Calculated properties

We ran vdW-DF3-opt1 on Ag2CuIn2 (I4/mmm) and found that its average volume per atom is 18.6 A^3/atom.
We ran TPSS on Sr2AsBr (R-3m) (+2.4% biaxial strain in the (0001) plane) and found that its average volume per atom is 34.7 A^3/atom.
When Ca5Au2 (C2/c) is calculated with DFT-r2SCAN, the average volume per atom is 31.7 A^3/atom. Experimentally, it has a volume of 31.50 Å³/atom (diffraction).
When triclinic C14H20O4 (P-1, No. 2) is calculated with r2SCAN+rVV10, the average volume per atom is 7.4 A^3/atom.
We ran r2SCAN+rVV10 on tetragonal MgPdZn2 (I4/mmm, No. 139) and found that its average volume per atom is 14.6 A^3/atom.
We ran r2SCAN+rVV10 on rhombohedral Rh2RuAl4 (R3m, No. 160) (-1% equibiaxial strain in (0001)) and found that its average volume per atom is 14.1 A^3/atom.
We ran DFT-r2SCAN on tetragonal ZrRh5As (P4/mmm, No. 123) and found that its average volume per atom is 15.3 A^3/atom.
When cubic NbWCr2 (Fm-3m, No. 225) is calculated with revTPSS, the average volume per atom is 13.9 A^3/atom.
When PN2H (P212121) is calculated with DFT-r2SCAN, the average volume per atom is 9.7 A^3/atom.
When orthorhombic Hf3C (Immm, No. 71) is calculated with MACE-MPA-0 (machine-learned potential), the average volume per atom is 18.0 A^3/atom.
When orthorhombic LiCaN (Pnma, No. 62) is calculated with DFT-r2SCAN, the average volume per atom is 14.1 A^3/atom.
When orthorhombic VAsSiO (Pmma, No. 51) is calculated with DFT-PBEsol, the average volume per atom is 13.4 A^3/atom.
When ZB InP is calculated with DFT (LDA), the average volume per atom is 24.7 A^3/atom. In experiments on InP (F-43m), the volume is 25.27 Å³/atom (diffraction).
When monoclinic Rb2NaLiZn2O4 (Cm, No. 8) is calculated with MACE-MPA-0 (machine-learned potential), the average volume per atom is 16.1 A^3/atom.
We ran rigid-ion Morse (force field) on orthorhombic MgZn2O3 (Immm, No. 71) and found that its average volume per atom is 9.2 A^3/atom.
When Sr2Y2AgAuSe6 (Amm2) is calculated with MACE-MPA-0 (machine-learned potential), the average volume per atom is 25.9 A^3/atom.